First-principles data

formula & space group & system & functional & remark & result & measured \\
\hline
C$_{14}$H$_8$N$_2$O$_6$U & P-1 & - & r2SCAN+rVV10 & - & single-crystal elastic constant C44 41.2 GPa; single-crystal elastic constant C55 30.7 GPa; single-crystal elastic constant C66 19.0 GPa; single-crystal elastic constant C14 20.9 GPa; single-crystal elastic constant C15 -19.2 GPa; single-crystal elastic constant C16 -16.1 GPa & - \\
Ti3Mo2Tc2 & Cmcm & (001) surface & DFT (r2SCAN) & - & specific surface energy 2.5 J m-2 & - \\
TiMo$_2$Sn & Ama2 & - & DFT (r2SCAN) & - & mean net atomic charge of Ti from Bader analysis 1.18 e; mean net atomic charge of Mo from Bader analysis -0.24 e; mean net atomic charge of Sn from Bader analysis -0.71 e & - \\
CdMnS$_2$ & Pmm2 & - & hybrid DFT (HSE06) & not the ground state & magnetic moment 1.2 μB/atom & - \\
Er$_3$Cu$_4$Si$_4$ & Immm & - & DFT (r2SCAN) & - & heat of formation -0.7 eV per atom & - \\
Y3Sc2Rh3 & Cmcm & - & DFT (r2SCAN) & - & average volume of yttrium atoms by Bader partitioning 17.9 Å^3; average volume of scandium atoms by Bader partitioning 12.2 Å^3; average volume of rhodium atoms by Bader partitioning 32.9 Å^3 & - \\
Bi$_2$Sb$_2$Te$_3$Se$_3$ & R3m & temperature: 600, bands: hse06, doping: 19 & Boltzmann transport at a constant relaxation time (r2SCAN's bands fitted to HSE06's, with spin-orbit coupling) & - & CRTA Seebeck coefficient α at n$_h$ = 10¹⁹ cm⁻³ and T = 600 K 268 μV/K; transport effective mass at a hole density of 10¹⁹ cm⁻³ and 600 K 0.21 m_e; N$_v$*K* for 10¹⁹ holes/cm³ at T = 600 K 8.5; (S²σ)_max for hole doping (CRTA, τ = 10 fs, T = 600 K) 39.1 μW/(cm K²); maximum p-type power factor along the best axis at 600 K (τ = 10 fs) 44.8 μW/(cm K²); p-type power factor anisotropy at 600 K (best-axis peak over worst-axis value at the same doping) 1.6 & - \\
Bi$_2$Se$_2$Te & Immm & - & hybrid DFT (HSE06) & - & calculated min. direct gap 0.928 eV & Bi2Se2Te (alloy, R-3m): band gap = 0.25 eV (ARPES at 10-80 K) \\
Ti$_6$MoAl$_5$ & Cmmm & - & DFT (r2SCAN) & - & principal EFG component V$_{zz}$ at the Mo site 0.87 ×10²¹ V/m²; Mo quadrupolar asymmetry parameter η$_Q$ 0.73; magnitude of the Mo quadrupole coupling constant 0.464 MHz; highest ν$_{NQR}$(Mo) 0.128 MHz & - \\
PbPaWO$_6$ & P-31c & - & DFT (r2SCAN) & - & ΔE$_{hull}$ 150 meV/atom; cohesive energy (E$_{coh}$) 6.37 eV per atom; calculated density 8.47 g/cm3; spin-orbit-corrected formation energy per atom -2.532 eV per atom & - \\
Na$_3$Ag$_3$Mn$_3$Te$_5$S & Cm & dopants on nearby sites & r2SCANh & not the ground state; doubtful: it includes the strain energy of another functional's geometry & defect pairing energy (negative when pairing is favourable) -0.275 eV & - \\
Ti$_2$VW & Fm-3m & - & DFT (PBEsol) & - & Debye temperature derived from elastic moduli 268.5 K & - \\
Sc0.25Ti0.75Te & P63/mmc & random alloy & r2SCAN+rVV10 & - & mixing enthalpy -13.9 meV/atom; ΔH$_{mix}$/[x(1 − x)] -0.149 eV per shared site; calculated density 6.24 g/cm3; departure of the cell volume from Vegard's law (positive if larger) -0.4 % & - \\
PrY$_4$PtAu$_4$Ga$_{30}$ & P4/m & - & DFT (r2SCAN) & 4f moments left out & magnetic moment 0.0 μB/atom & - \\
Nb$_3$Au$_2$ in contact with AlGaN$_2$(10-10) & - & - & r2SCAN with HSE06 band edges & this method failed its lab check & Schottky barrier height for electrons 0.67 eV; Schottky barrier height for holes 3.51 eV & - \\
Lu$_2$Si$_2$O$_7$ & C2/m & Al$_\text{Si}$ center & r2SCAN with HSE06 band edges & - & E(-/0) - E$_{VBM}$ 1.35 eV; E$_{CBM}$ - E(-/0) 5.19 eV & - \\
AsPS3 & Pc & - & r2SCAN+D3(BJ)-ATM & - & atomic volume 23 Å³ per atom & - \\
NaBa2CeSe4 & P2/m & - & r2SCAN+rVV10 & - & ΔE$_{hull}$ 53 meV/atom; cohesive energy (E$_{coh}$) 4.71 eV per atom; calculated density 4.96 g/cm3 & - \\
LiNbBr$_6$ & R-3 & - & r2SCAN+rVV10 & - & ΔE$_{hull}$ 35 meV/atom; cohesive energy (E$_{coh}$) 3.32 eV per atom; calculated density 4.40 g/cm3 & - \\
Hf$_4$ZrTiN$_2$ & Cmmm & superlattice with 2/2 periodicity & DFT (r2SCAN) & - & atomic volume 17 Å³ per atom & - \\
Ga2SbP & P-4m2 & - & r2SCAN+rVV10 & - & atomic volume 24 Å³ per atom & - \\
BaMo$_2$(P$_2$O$_7$)$_2$ & C2/c & - & r2SCAN+U & - & 1D u$_{rms}$(Ba) at 298 K 0.140 Å; 1D u$_{rms}$(Mo) at 298 K 0.067 Å; 1D u$_{rms}$(P) at 298 K 0.073 Å; 1D u$_{rms}$(O) at 298 K 0.101 Å & - \\
AlInS$_2$ & Pmn2$_1$ & - & r2SCAN50 & - & calculated band-gap energy 4.6 eV & - \\
Ce12Re5C15 & P-62m & - & DFT (r2SCAN) & - & Fermi-level density of states g(E$_F$) in the presence of SOC 0.87 per eV per atom & - \\